{"compound": "orthorhombic Sc₂Te₃", "space_group": "Fdd2", "method": "r2SCAN+rVV10", "volume [Å³ per atom]": 31, "expt.": "Sc2Te3 (Fddd): volume 29.41 Å³/atom (298 K, diffraction)"}
{"compound": "cubic BiRuO₃", "space_group": "Pm3̄m", "method": "revTPSS", "volume [Å³ per atom]": 12}
{"compound": "triclinic PS₅Cl", "space_group": "P1", "method": "r2SCAN+rVV10", "volume [Å³ per atom]": 26}
{"compound": "tetragonal WRu₃", "space_group": "I4/mmm", "method": "DFT-r2SCAN", "volume [Å³ per atom]": 14}
{"compound": "monoclinic Li₃MgRu₄Zn₄", "space_group": "Cm", "method": "SevenNet-l3i5 (machine-learned potential)", "volume [Å³ per atom]": 13}
{"compound": "hexagonal TiNiGe", "space_group": "P6̄2m", "method": "r2SCAN+rVV10", "volume [Å³ per atom]": 14}
{"compound": "trigonal MgPbSnTe₃", "space_group": "P3m1", "system": "-1.5% [0001] uniaxial strain", "method": "DFT-PBEsol", "volume [Å³ per atom]": 30}
{"compound": "orthorhombic K₂BrClF₂", "space_group": "Fmm2", "method": "PET-MAD-S 1.6 (machine-learned potential)", "volume [Å³ per atom]": 23}
{"compound": "orthorhombic Cs₂LiGaAs₂", "space_group": "Cmce", "method": "HSE06+D3", "volume [Å³ per atom]": 27}
{"compound": "tetragonal Ir₂PtCu", "space_group": "P4/mmm", "method": "DFT-HSE06", "volume [Å³ per atom]": 14}
{"compound": "alpha-Ti₃AlC₂", "method": "DFT-r2SCAN", "volume [Å³ per atom]": 13}
{"compound": "ScAg2Zn", "space_group": "Cmcm", "method": "DFT-PBEsol", "volume [Å³ per atom]": 17}
{"compound": "monoclinic Zr₂CoGe", "space_group": "P2₁/m", "method": "r2SCAN+rVV10", "volume [Å³ per atom]": 18}
{"compound": "orthorhombic LaMg₇Ni₅", "space_group": "Imm2", "method": "DFT-r2SCAN", "volume [Å³ per atom]": 17}
{"compound": "monoclinic ZnCrO₄", "space_group": "C2/m", "method": "DFT-r2SCAN", "volume [Å³ per atom]": 12}
{"compound": "Ba2YNi3O7", "space_group": "Pmmm", "method": "DFT-r2SCAN", "volume [Å³ per atom]": 13}